First-principles data

formula  space group  case  functional  mean atomic volume [Å³ per atom]  experiment
cubic Cu1 Pt7  Fm3̄m, No. 225  +1% equibiaxial strain in (001)  DFT (PBEsol)  14.7  unstrained Cu1 Pt7 (Fm-3m): volume 14.77 Å³/atom (diffraction)
Na2Li2SnO4  C2/m  +1.5% uniaxial strain along [100]  SevenNet-0 (machine-learned potential)  12.5  -
Nb6Si3S3Te2Se  P31m  -  r2SCAN+D3(BJ)  20.4  -
ilmenite sodium bismuthate  -  -  AM05  14.8  volume 14.31 Å³/atom (diffraction)